Simulation summary

triclinic Ta₁₀CuPd in P1̄; DFT (PBEsol); bulk modulus: 208 GPa
rhombohedral thulium(III) formate in R3m; r2SCAN meta-GGA; bulk modulus: 99 GPa
YSc2Al9 in P63/mmc; r2SCAN meta-GGA; energy of formation: -0.44 eV/atom
rhombohedral Ti₃RuSe₆ in R3̄; HSE06 hybrid DFT; sizes of the largest moments within atomic spheres (Ti): 0.76 μB; sizes of the largest moments within atomic spheres (Ru): 0.11 μB
Sr2VWO6 in Fm-3m; r²SCAN+U; nearest neighbours (W–O): 1.93 Å; nearest neighbours (V–O): 2.04 Å; nearest neighbours (Sr–O): 2.80 Å
tetragonal Sc₄Ag₃Zn in P4/mmm; r2SCAN meta-GGA; volume: 19.6 Å³/atom
tetragonal FeCo₂Mg₄ in I4/mmm, in the unit cell of FeCo₂Al₄; DFT (PBEsol); lowest optical phonon at the zone centre (negative if imaginary): -85.20 cm⁻¹
ZnCO3 in Pnma; r2SCAN meta-GGA; volume: 9.7 Å³/atom; vs lab value: ZnCO3 (R-3c): volume = 9.39 Å³/atom (diffraction)